Simulation summary

Task: estimate the PET-OMat-S+D3(BJ) (machine-learned potential) result for Al3B2As5 (Imm2, No. 44).
Answer: wavenumber of the lowest-lying optical phonon at the Brillouin zone centre (negative if imaginary) 75.39 cm⁻¹

Task: estimate the r²SCAN+rVV10 result for Rb3Cu2PdBr9 (P-3m1, No. 164).
Answer: heat of formation -1.1 eV/atom

Experiment gives unstrained C2H8FN4O4P (Cc) a volume of 9.40 Å³/atom (120 K, diffraction).
Task: estimate the rVV10 result for C2H8FN4O4P (Cc, No. 9) (uniaxial [001] strain of -1%).
Answer: average volume per atom 9 Å^3/atom

Q: What does r²SCAN+rVV10 with HSE06 band edges give for Ga vacancy in BiIn2GaS6 (P21/m) (remark: further charges may be stable)?
A: The emission FWHM at 300 K for hole capture in charge state -3 is 0.33 eV.

Task: estimate the r²SCAN+rVV10 result for I4/mmm ZrH2(101) on Fm-3m Au(111).
Answer: work of separation 2.23 J m-2, minimum atom–atom distance between film and substrate 2.36 Å and Φ(ZrH2) − Φ(Au) -1.30 eV

Task: estimate the r²SCAN + SOC result for HfMnNi6 (P63/mmc).
Answer: Hf orbital moment for magnetization along the c axis -0.008 μ_B

Task: estimate the DFT-PBEsol result for Cs2Na2SeTe (P4mm).
Answer: Hill shear modulus 8.81 GPa, aggregate Young's modulus Y (VRH) 22.72 GPa, elastic modulus C11 32.55 GPa, elastic modulus C12 6.88 GPa, elastic modulus C13 14.05 GPa and elastic modulus C33 27.02 GPa

Task: estimate the r²SCAN shifted to the HSE06 gap result for CsNaAc2O4 (Cmcm).
Answer: long-wavelength index of refraction 1.87, high-frequency relative permittivity 3.51, optical constant n at 589 nm 1.91, birefringence Δn at long wavelengths 0.015, optical anisotropy Δn (589 nm) 0.016 and constringence 33

Task: estimate the DFT-r2SCAN result for Mg2PdIn8 (P4/mmm).
Answer: average net Bader charge per Mg atom 1.45 e, average net Bader charge per Pd atom -0.82 e and average net Bader charge per In atom -0.26 e

Q: What does DFT-r2SCAN give for CoRuP (F-43m)?
A: The heat of formation is -0.4 eV/atom.

Q: What does DFT-r2SCAN give for KNaPtP2 (Cmcm, No. 63)?
A: The shear modulus μ is 16.1 GPa, the modulus of elasticity is 41.4 GPa, the Poisson ratio (ν) is 0.29, the theoretical density is 4.61 g cm⁻³, the hydrostatic bulk modulus is 30.5 GPa and the A^U is 1.6.

Q: What does DFT-PBEsol give for Fe5As (Cmmm, No. 65)?
A: The wavenumber of the lowest-lying optical phonon at the Brillouin zone centre (negative if imaginary) is 97.71 cm⁻¹.

Task: estimate the DFT-r2SCAN result for Mg6AgGa2 (C2/m).
Answer: energy width ΔE of the hyperbolic window 0.00 eV and interband ε2 averaged over 800–2500 nm 76

Q: What does PET-OMat-S (machine-learned potential) give for In5GaP2Bi4 (C2) (on the lattice of In5GaAs2Bi4)?
A: The wavenumber of the lowest-lying optical phonon at the Brillouin zone centre (negative if imaginary) is 29.22 cm⁻¹.

Task: estimate the DFT-r2SCAN result for α-B2O3 (P3121) (at 600 K).
Answer: third-order force as a percentage of the second-order force for classical thermal displacements 17, % of heat-carrying phonon scattering from 4ph processes 21 and percentage contribution of tunneling to thermal conductivity 17

Q: What does DD-RSH-CAM give for an arsenic monovacancy (V_As) in Zn2Sn2As3P (C2, No. 5) (on the 2a site, fractional coordinates 0, 0.77, 0) (remark: further charges may be stable)?
A: The charge-state transition level (+/0) referenced to the VBM is 0.55 eV, the charge-state transition level (+/0) under the CBM is 0.51 eV, the charge-state transition level (0/−) referenced to the VBM is 0.77 eV and the charge-state transition level (0/−) under the CBM is 0.29 eV.

Task: estimate the DFT-r2SCAN result for Zr4AlC2 (Cmcm, No. 63).
Answer: Drude plasma energy 3.4 eV, root-mean-square Fermi velocity 0.41 ×10⁶ m/s, sum of the spin-up and spin-down DOS at the Fermi energy 0.44 per eV per atom, dimensionless electron–phonon coupling (EPC) strength λ 0.36, transport electron-phonon coupling constant 0.41 and phonon energy at which the cumulative transport electron-phonon coupling reaches half its total 22 meV

Task: estimate the DFT-r2SCAN result for AlNb3(PO4)6 (R3, No. 146).
Answer: bulk elastic modulus 90 GPa

Q: What does DFT-HSE06 give for a MgCdSSe(0 1 0) slab (Pm, No. 6) (film 14.6 angstroms in thickness)?
A: The E_surf is 0.4 J m-2.

Task: estimate the HSE06 + SOC result for negative charge carriers (e⁻) in α-gallia (R-3c, No. 167).
Answer: peak τ-scaled power factor σS²/τ at 300 K 2.1 ×10¹⁰ W/(m K² s), peak τ-scaled power factor σS²/τ at 600 K 5.9 ×10¹⁰ W/(m K² s) and peak τ-scaled power factor σS²/τ at 900 K 11 ×10¹⁰ W/(m K² s)

Q: What does PBEsol+DMFT give for 2H delafossite copper(I) aluminate?
A: The maximum long-time d-shell magnetic moment in the paramagnetic phase is 0.006 μ_B and the highest instantaneous on-site magnetic moment of the d electrons is 0.364 μ_B.

Task: estimate the r²SCAN+rVV10 result for SrCuSb (P-6m2).
Answer: electronic density of states N(EF) with SO coupling 0.21 per eV per atom

Task: estimate the DFT-r2SCAN result for a PdGa5Al3O14(0 1 0) slab (Cm, No. 8).
Answer: E_surf 2.0 J m-2

Task: estimate the DFT-HSE06 result for Cd4Al3GaAs4O4 (P1, No. 1).
Answer: theoretical Eg^dir 1.082 eV and hole effective mass mh* harmonically averaged over directions 0.587 m₀